DFT results

B1 CsF, under 2 GPa by DFT-PBE → heat capacity at constant pressure at 300 K 50.24 J/(mol K), entropy at 298.15 K 90.58 J/(mol K); vs lab value: CsF (B1, Fm-3m) at ambient pressure: heat capacity 50.66 J/(mol K) (298 K); CsF (Fm-3m) at ambient pressure: standard entropy 92.8 J/(mol K) (298.15 K, evaluated compilation)
beta-HgS (F$\bar{4}$3m, No. 216) by DFT-PBEsol → heat capacity at constant pressure at 300 K 47.00 J/(mol K), entropy at 298.15 K 87.48 J/(mol K); vs lab value: heat capacity 49.9 J/(mol K) (black, 298 K), standard entropy 84.1 J/(mol K) (black, 298 K)
Sn$_7$Ge (P$\bar{4}$3m, No. 215) by PET-OMAD-S (machine-learned potential) → heat capacity at constant pressure at 300 K 193.36 J/(mol K), entropy at 298.15 K 351.84 J/(mol K)
NaCl-type ScSb by PET-OMAD-S (machine-learned potential) → heat capacity at constant pressure at 300 K 48.52 J/(mol K), entropy at 298.15 K 70.32 J/(mol K)
fcc Ca (Fm$\bar{3}$m, No. 225) by DFT-PBE → heat capacity at constant pressure at 300 K 25.70 J/(mol K), entropy at 298.15 K 42.87 J/(mol K); vs lab value: heat capacity 6.26 cal/(mol K) (α, 298.15 K), standard entropy 41.3 J/(mol K)
α-LiAlO$_2$ by DFT-PBEsol → heat capacity at constant pressure at 300 K 69.40 J/(mol K), entropy at 298.15 K 46.20 J/(mol K), long-wavelength refractive index (mean over directions) 1.764, birefringence (extraordinary less ordinary index) -0.053; vs lab value: heat capacity 67.83 J/(mol K) (α, 298.15 K); LiAlO2 (phase not stated): standard entropy 53.31 J/(mol K) (298 K), refractive index 1.606 (at 589 nm, along c)
rock-salt KCl (Fm-3m), at 8 GPa by DFT-PBEsol → heat capacity at constant pressure at 300 K 47.50 J/(mol K), entropy at 298.15 K 67.62 J/(mol K); vs lab value: KCl (Fm-3m) at ambient pressure: heat capacity 12.31 cal/(mol K) (298 K), standard entropy 82.59 J/(mol K) (298.15 K)
Y4BiAs3 (Pm-3m) by DFT-PBEsol → heat capacity at constant pressure at 300 K 194.40 J/(mol K), entropy at 298.15 K 293.76 J/(mol K)
KI (Fm$\bar{3}$m, No. 225), under 3 GPa by DFT-PBEsol → heat capacity at constant pressure at 300 K 49.88 J/(mol K), entropy at 298.15 K 95.06 J/(mol K); vs lab value: KI (Fm-3m) at ambient pressure: heat capacity 52.93 J/(mol K) (298 K), standard entropy 106.32 J/(mol K) (298.15 K)
pyrite-type NiP$_2$ by DFT-PBEsol (remark: doubtful: the result may have an error that comes from the set-up or the analysis) → heat capacity at constant pressure at 300 K 62.55 J/(mol K), entropy at 298.15 K 57.18 J/(mol K); vs lab value: heat capacity 66.96 J/(mol K) (cubic pyrite type, ceramic, 303.64 K, calorimetry with 4He cooling); NiP2 (C2/c): standard entropy 73.3 J/(mol K) (298 K)
K (Im-3m), at 4 GPa by DFT-PBEsol → heat capacity at constant pressure at 300 K 25.30 J/(mol K), entropy at 298.15 K 51.48 J/(mol K); vs lab value: K (Im-3m) at ambient pressure: standard entropy 15.2 cal/(mol K) (298 K, heat capacity integration); K (bcc, Im-3m) at ambient pressure: heat capacity 29.6 J/(mol K) (298 K)
rock-salt KF, under 15 GPa by DFT-PBEsol → heat capacity at constant pressure at 300 K 44.68 J/(mol K), entropy at 298.15 K 52.26 J/(mol K); vs lab value: KF (Fm-3m) at ambient pressure: heat capacity 49.04 J/(mol K) (298 K), standard entropy 66.57 J/(mol K) (298 K)
NaCl-type RbBr, under 1.5 GPa by DFT-PBEsol → heat capacity at constant pressure at 300 K 50.72 J/(mol K), entropy at 298.15 K 101.76 J/(mol K); vs lab value: RbBr (Fm-3m) at ambient pressure: heat capacity 53.03 J/(mol K) (298 K), standard entropy 110 J/(mol K) (298 K)